DFT results

Within revPBE, ordered In₀.₅Al₀.₅N (R-3m, no. 166) is found to have a computed direct band gap of 2.375 eV. In the lab, In0.5Al0.5N (alloy, wurtzite, P63mc) shows an optical gap of 2.56 eV (film, sputtered on sapphire, degenerate n-type 10^20-10^21 cm-3, Burstein-Moss shifted). hawleyite (CdS) (uniaxial strain ∥ [111]: +2.4%) was studied in HSE06@PBE, where its computed direct band gap equals 1.948 eV. Measurements on unstrained CdS (sphalerite, F-43m) find a band gap of 2.42 eV (298 K). Within PW91, Li₃Sb (Fm-3m, no. 225) is found to have a computed direct band gap of 2.485 eV. In the lab, Li3Sb (Fm-3m) shows a smallest direct gap of 3.1 eV (film, optical). Within DFT (r2SCAN), 15R-SiC (R3m) is found to have a computed direct band gap of 3.692 eV. In experiments on SiC (cubic, F-43m), the smallest direct gap is 6.0 eV (300 K). Within DFT (PBE), rock salt PbTe (+1.5% (001) biaxial strain) is found to have a computed direct band gap of 0.819 eV. Experimentally, unstrained PbTe (rocksalt, Fm-3m) has a smallest direct gap of 0.32 eV (300 K). Within GW (G₀W₀@PBEsol), ScGaAlN3 (P3m1) (on the lattice of ScInAlN3) is found to have a computed direct band gap of 3.200 eV. Within HSE06@PBE, wurtzite ZnS (P6₃mc, no. 186) is found to have a computed direct band gap of 3.489 eV. In the lab, ZnS (P63mc) shows a band gap of 3.91 eV (2H, 2 K, gap at Gamma). Ga2TeSe (R3m) (-2.25% biaxial strain in the (0001) plane) was studied in HSE06@PBE, where its computed direct band gap equals 1.363 eV. In the lab, GaTe0.5Se0.5 (alloy, monoclinic, C2/m) shows a band gap of 1.8 eV (nanostructure, photoluminescence). Within HSE06@PBE, layered LiNbO₂ (under 4 GPa) is found to have a computed direct band gap of 2.466 eV. Within WC, wurtzite GaN is found to have a computed direct band gap of 1.944 eV. When it is measured, the band gap is 3.4 eV (2H). w-BN (P6₃mc, no. 186) was studied in hybrid DFT (HSE06), where its computed direct band gap equals 9.969 eV. In the lab, BN (hexagonal (h-BN), P63/mmc) shows a smallest direct gap of 6.4 eV (film, 300 K, photocurrent spectroscopy). Within HSE06@PBE, KTaO3 (Pm-3m) (-3.6% biaxial strain in the (001) plane, other dimensions held) is found to have a computed direct band gap of 4.637 eV. Experimentally, unstrained KTaO3 (Pm-3m) has a smallest direct gap of 4.15 eV (295 K, spectroscopic ellipsometry). LiBSiO4 (I-4) (at 5 GPa) was studied in DFT-LDA, where its computed direct band gap equals 7.355 eV. Within revPBE, zinc-blende AlAs (F-43m) (at 1.5 GPa) is found to have a computed direct band gap of 2.171 eV. Measurements on AlAs (F-43m) at ambient pressure find a smallest direct gap of 3.02 eV (298 K, at zone centre). zinc-blende GaAs (F-43m) was studied in GLLB-SC, where its computed direct band gap equals 0.997 eV. Experimentally, it has a band gap of 1.43 eV (sphalerite, at Γ). beta-Ga₂O₃ was studied in PBE0@PBE, where its computed direct band gap equals 4.749 eV. When it is measured, the smallest direct gap is 4.9 eV (β, ARPES). An atomically thin sheet of MoTe₂ (bilayer, 180° twist, Te above a hollow site) was studied in rev-vdW-DF2, where its computed direct band gap equals 1.100 eV. CdIn₂Se₄ (I-4, no. 82) (fixed CdGa₂Se₄ cell) was studied in PBE0, where its computed direct band gap equals 2.394 eV. In experiments on unstrained CdIn2Se4 (β, I-4), the smallest direct gap is 1.49 eV (absorption edge). Within DFT (PBE), MgGa₂SiO₆ (P-6m2, no. 187) (under 4.5 GPa) is found to have a computed direct band gap of 0.899 eV. Within DFT (PBE), Ge₂As₂Te₅ (P-3m1, no. 164) is found to have a computed direct band gap of 0.389 eV. rhombohedral KNbO3 (R3m) was studied in DFT (PBE), where its computed direct band gap equals 3.061 eV. Within B3LYP, ZrSiC2 (P3m1) is found to have a computed direct band gap of 1.980 eV. Within HSE06@PBE, a slab model of the (010) surface of ZrO₂ (around 8 Å in thickness) is found to have a computed direct band gap of 3.555 eV. Within hybrid DFT (HSE06), AlSb (F-43m, no. 216) (uniaxial strain ∥ [111]: -0.5%) is found to have a computed direct band gap of 2.332 eV. As measured, unstrained AlSb (F-43m) has a smallest direct gap of 2.3 eV.